tetragonal CaMoO4 (calcium molybdenum oxide) (I4_1/amd, no. 141)
functional: DFT (r2SCAN)
computed smallest direct band-gap energy Eg,dir: 4.21 eV
measured: CaMoO4 (I41/a): band gap 4.76 eV (single crystal, optical absorption edge)